{"formula": "Y4PtBi", "sg": "P2_1/m", "xc": "r2SCAN", "shear modulus G [GPa]": 25.6, "E-modulus [GPa]": 67.0, "Poisson's ratio ν": 0.31, "calculated density [g/cm³]": 7.39, "inverse volume compressibility [GPa]": 55.5, "universal elastic anisotropy (AU)": 1.5}
{"formula": "LiCo3Ni4H2", "sg": "P-3m1", "case": "double counting: fixed, bands: r2scan, kelvin: 600", "xc": "r2SCAN+DMFT at 600 K with a fixed double counting", "relative DMFT spectral weight of the magnetic ions at the poorer gap edge (taken as 0 for no gap or a gap set by a wide band) [%]": 0.00}
{"formula": "Sr2Ag2Au4Al", "sg": "I4/mmm", "xc": "r2SCAN", "interband ε2 at 0.5 eV": 28, "interband ε2 at 0.75 eV": 40, "interband ε2 at 1 eV": 34, "interband ε2 at 1.25 eV": 22, "interband ε2 at 1.5 eV": 17, "interband ε2 at 2 eV": 14}
{"formula": "TlBiZn2Cl8", "sg": "R-3", "xc": "HSE06", "calculated min. direct gap [eV]": 4.47, "calculated SOC-corrected band gap [eV]": 3.44, "calculated minimum vertical band gap in the presence of SOC [eV]": 3.50}
{"formula": "TiFeIrIn", "sg": "F-43m", "case": "(100) surface, ending in FeIr over TiIn", "xc": "r2SCAN", "work function φ [eV]": 4.56}
{"formula": "HfZrRuRh", "sg": "F-43m", "xc": "r2SCAN", "wavelength of the dip in R(λ) [nm]": 460, "reflectance at the dip [%]": 39}
{"formula": "Pt2AgB", "sg": "Cmcm", "xc": "r2SCAN", "Re(ε) at 633 nm": -1.4, "imaginary part of the dielectric function at 633 nm": 23}
{"formula": "SrAl2Te4", "case": "(100) slab, about 12 Å thick (on the ordered crystal's own axes), with Se for the outermost Te", "xc": "HSE06", "calculated lowest direct band-gap energy E_dir [eV]": 2.681}
{"formula": "I41/amd Mo2N(100) on Fdd2 Au2O3(110)", "xc": "r2SCAN+rVV10", "minimum distance across the interface d_min [Å]": 2.01, "potential step due to the interface dipole [eV]": -1.97}
{"formula": "Pb5SeS4", "sg": "I4/mmm", "xc": "r2SCAN+rVV10 shifted to the HSE06 gap", "long-wavelength limit of the optical refractive index n∞": 3.80, "electronic dielectric constant": 14.4, "n(589 nm)": 4.68, "long-wavelength birefringence": 0.021, "Δn at 589 nm": 0.013, "threshold energy for direct absorption of 1 per micrometer [eV]": 0.94}
{"formula": "NiSc2O5", "sg": "P-1", "xc": "r2SCAN+U", "volume [Å3/atom]": 11.3}
{"formula": "CsFeMoO5", "sg": "Pnma", "case": "double counting: following, kelvin: 600", "xc": "r2SCAN+DMFT at 600 K, paramagnetic", "calculated paramagnetic-phase band gap from dynamical mean-field theory [eV]": 2.5, "maximum persistent local moment μ_loc (one Cartesian component, paramagnetic DMFT) [Bohr magnetons]": 4.60, "largest instantaneous local magnetic moment along one axis from DMFT [Bohr magnetons]": 4.64}
{"formula": "KInSiTe4", "sg": "I222", "case": "temperature: 300", "xc": "Boltzmann equation in r2SCAN", "lattice thermal conductivity (κxx + κyy + κzz)/3 at 300 K (r2SCAN, BTE) [W m-1 K-1]": 0.79, "minimum principal component of κph(300 K) from the BTE at the r²SCAN level [W m-1 K-1]": 0.33, "lattice thermal conductivity anisotropy ratio κ_max/κ_min at 300 K (BTE, r2SCAN)": 5.09, "mean phonon Γ/ω at 300 K (r2SCAN BTE) [%]": 4.75, "off-diagonal share of the lattice thermal conductivity at 300 K from r2SCAN Boltzmann transport [%]": 7.75}
{"formula": "ErAsO4", "sg": "I4_1/amd", "xc": "HSE06", "remark": "4f levels left out", "calculated min. direct gap [eV]": 6.06}
{"formula": "CsAs", "sg": "P-62m", "xc": "r2SCAN+rVV10", "volume [Å3/atom]": 37.1, "observed": "volume = 37.44 Å³/atom (diffraction)"}
{"formula": "Ni3GaTe2", "sg": "P6_3/mmc", "xc": "r2SCAN+rVV10", "plasma frequency ωp [eV]": 4.02, "Fermi velocity vF (rms) [×10⁵ m/s]": 4.29, "product of resistivity and mean free path [×10⁻¹⁶ Ω m²]": 14.4, "smallest principal plasma frequency [eV]": 1.62, "maximum plasma frequency [eV]": 4.79, "product of bulk resistivity and mean free path (ρ0λ) along the optimal axis [×10⁻¹⁶ Ω m²]": 10.2}
{"formula": "Cs10O3I4", "sg": "I4/mmm", "xc": "r2SCAN+rVV10", "energy above the hull (EAH) [meV/atom]": 56, "cohesive energy Ec [eV per atom]": 2.79, "calculated density [g/cm³]": 4.44, "ΔEf with SOC [eV per atom]": -1.478}
{"formula": "In3AlP4", "sg": "P-43m", "case": "(210)-oriented surface, outermost layer P, subsurface 2 In and, on the other side, outermost layer P, subsurface InAl", "xc": "r2SCAN", "average surface energy [J m⁻²]": 1.02, "energy of occupied surface states above the valence band maximum [eV]": 0.18, "energy of the lowest unoccupied surface state below the CBM [eV]": 0.36, "mean direction-averaged surface stress (tensile positive) [N/m]": 1.7}
{"formula": "MnRu3Si6", "sg": "P-4c2", "case": "double counting: fixed, bands: pbesol, kelvin: 600", "xc": "PBEsol+DMFT at 600 K with a fixed double counting", "relative DMFT spectral weight of the magnetic ions at the poorer gap edge (taken as 0 for no gap or a gap set by a wide band) [%]": 0.00}
{"formula": "RbNCl", "sg": "P2_1/c", "xc": "r2SCAN+rVV10", "mean atoms-in-molecules (AIM) charge on Rb [e]": 0.86, "mean atoms-in-molecules (AIM) charge on N [e]": -0.01, "mean atoms-in-molecules (AIM) charge on Cl [e]": -0.85}
{"formula": "ZrAl3 on InAlAs2(001)", "xc": "r2SCAN with HSE06 band edges", "remark": "this method failed its lab check", "n-type barrier height [eV]": 0.22, "p-type barrier height [eV]": 1.14}
{"formula": "Mg4CdS5", "sg": "I-4m2", "case": "sulfur-site vacancy (VS), site 4f at 0 0.5 0.05, in the growth that favours it most", "xc": "r2SCAN with HSE06 band edges", "formation energy for EF in the middle of the band gap [eV]": 1.83}
{"formula": "Co2SbAs", "sg": "Pmmn", "xc": "r2SCAN", "density of states at the Fermi level with spin-orbit coupling [per eV per atom]": 0.51}
{"formula": "zinc-blende ZnSe", "case": "bromine incorporated on the selenium sublattice (BrSe), in the growth that favours it most", "xc": "r2SCAN with HSE06 band edges", "formation energy for EF in the middle of the band gap [eV]": 0.18}